Simulation summary

With SevenNet-0 (machine-learned potential), we obtain for rhombohedral Sb (R-3m) (+1% biaxial strain in the (0001) plane) (remark: without LO-TO splitting) an ω_max(Γ) of 132 1/cm. In the lab, unstrained Sb (R-3m) shows a highest zone-centre phonon of 155.8 cm⁻¹ (single crystal, 7 K, femtosecond pump-probe reflectivity). Calculations on YScIn2N4 (yttrium scandium indium nitride) (#160) with DFT (PBEsol) (remark: without LO-TO splitting) yield an ω_max(Γ) of 589 1/cm.